First-principles data

According to DFT-r2SCAN, NaCa$_{2}$C$_{3}$H (P4/mbm, No. 127) has a computed minimum direct energy gap of 2.05 eV.
At the PBE+U level, Ag3VO4 (C2/c) shows a computed minimum direct energy gap of 1.30 eV.
According to GW (G0W0 from HSE06), Ca$_{3}$Zn$_{2}$P$_{4}$ (C2/m, No. 12) has a computed minimum direct energy gap of 0.54 eV, a Z$_{VBM}$ of 0.76 and a QP weight at the CBM of 0.77.
At the r2SCAN+U level, Ba$_{3}$V(BO$_{3}$)$_{3}$ (R$\bar{3}$, No. 148) shows a computed minimum direct energy gap of 1.53 eV.
At the DFT-HSE06 level, RaSr$_{3}$Co$_{4}$O$_{12}$ (P1, No. 1) shows a computed minimum direct energy gap of 2.77 eV and a computed band gap in the presence of spin-orbit coupling of 2.71 eV.
At the DFT-HSE06 level, C$_{15}$H$_{13}$MnNO$_{5}$ (P$\bar{1}$, No. 2) shows a computed minimum direct energy gap of 2.60 eV.
At the DFT-HSE06 level, Sr$_{4}$HfN$_{4}$ (P$\bar{1}$, No. 2) shows a computed minimum direct energy gap of 1.88 eV, a computed band gap in the presence of spin-orbit coupling of 1.75 eV and a computed smallest direct gap including spin–orbit coupling (SOC) of 1.88 eV.
At the HSEsol level, Ba2Sb2Te5 (P21) shows a computed minimum direct energy gap of 0.80 eV, a computed band gap in the presence of spin-orbit coupling of 0.40 eV, a density of 5.99 g cm⁻³ and an energy relative to competing phases of 23 meV per atom.
At the DFT-r2SCAN level, MgSnAsP (I2$_{1}$2$_{1}$2$_{1}$, No. 24) shows a computed minimum direct energy gap of 1.37 eV.
According to DFT-HSE06, Tl$_{2}$GeTe$_{3}$ (P2$_{1}$/c, No. 14) has a computed minimum direct energy gap of 0.81 eV.
At the DFT-HSE06 level, Fr4OsO4 (I4/m) shows a computed minimum direct energy gap of 2.17 eV.
At the DFT-HSE06 level, C$_{17}$H$_{21}$BrO (P2$_{1}$, No. 4) shows a computed minimum direct energy gap of 4.86 eV and a computed band gap in the presence of spin-orbit coupling of 4.55 eV.
According to DFT-HSE06, NaBa4B3N6 (Im-3m) has a computed minimum direct energy gap of 3.73 eV.
According to DFT-HSE06, rhombohedral NaN$_{3}$ has a computed minimum direct energy gap of 5.81 eV.
According to HSE06+D3, ZnTe has a computed minimum direct energy gap of 2.43 eV, a computed band gap in the presence of spin-orbit coupling of 2.12 eV, a density of 5.81 g cm⁻³ and an energy relative to competing phases of -322 meV per atom. In the lab, it shows a band gap of 2.2 eV (approximate), a band gap of 2.28 eV (298 K) and a density of 5.67 g/cm³ (cubic, single crystal).
According to DFT-HSE06, Cs$_{2}$KNiF$_{6}$ (I4/mmm, No. 139) has a computed minimum direct energy gap of 3.06 eV.
At the DFT-r2SCAN level, Zn8TeSe2S5 (C2) shows a computed minimum direct energy gap of 2.20 eV.
According to DFT-HSE06, Cs$_{2}$PoO$_{3}$ (P321, No. 150) has a computed minimum direct energy gap of 4.63 eV, a computed band gap in the presence of spin-orbit coupling of 4.36 eV and a computed smallest direct gap including spin–orbit coupling (SOC) of 4.49 eV.
At the DFT-HSE06 level, KSH (P2$_{1}$/m, No. 11) shows a computed minimum direct energy gap of 4.53 eV.
According to DFT-HSE06, ZnInAsTe (R3m) has a computed minimum direct energy gap of 1.02 eV and a computed band gap in the presence of spin-orbit coupling of 0.81 eV.
According to DFT-HSE06, Ba$_{2}$BeSiO$_{2}$N$_{2}$ (C2/m, No. 12) has a computed minimum direct energy gap of 4.14 eV.
At the DFT-HSE06 level, SmYb$_{4}$O(BO$_{3}$)$_{3}$ (Cm, No. 8) (remark: 4f levels left out) shows a computed minimum direct energy gap of 1.57 eV.
According to DFT-HSE06, C$_{18}$H$_{22}$NiO$_{14}$ (P$\bar{1}$, No. 2) has a computed minimum direct energy gap of 3.91 eV.
According to DFT-HSE06, ErYAl2O6 (Pmc21) (remark: 4f levels left out) has a computed minimum direct energy gap of 7.58 eV and a computed band gap in the presence of spin-orbit coupling of 7.49 eV.
At the DFT-HSE06 level, CaAg(SeO$_{3}$)$_{2}$ (C2/c, No. 15) shows a computed minimum direct energy gap of 1.91 eV.
At the r2SCAN+U level, Pr$_{4}$Cu$_{4}$O$_{11}$ (P2/m, No. 10) (remark: 4f levels left out) shows a computed minimum direct energy gap of 0.95 eV.
According to DFT-HSE06, C6H6O5S (P21/c) has a computed minimum direct energy gap of 3.95 eV and a computed band gap in the presence of spin-orbit coupling of 3.88 eV.
At the DFT-HSE06 level, C$_{4}$H$_{8}$CuO$_{6}$ (P$\bar{1}$, No. 2) shows a computed minimum direct energy gap of 4.19 eV.
According to r2SCAN+U, Li$_{2}$Al$_{2}$VO$_{5}$ (P2/c, No. 13) has a computed minimum direct energy gap of 2.90 eV.
According to DFT-HSE06, Cs$_{5}$SnBi$_{2}$P (P2$_{1}$/c, No. 14) has a computed minimum direct energy gap of 0.84 eV and a computed band gap in the presence of spin-orbit coupling of 0.41 eV.
According to DFT-HSE06, m-LaNbO$_{4}$ has a computed minimum direct energy gap of 5.92 eV. When LaNbO4 (C2/c) is measured, the band gap is 4.35 eV (monoclinic fergusonite, powder, UV-vis diffuse reflectance).
At the DFT-HSE06 level, Lu$_{4}$ScN$_{5}$ (I4/m, No. 87) shows a computed minimum direct energy gap of 1.63 eV and a computed band gap in the presence of spin-orbit coupling of 0.83 eV.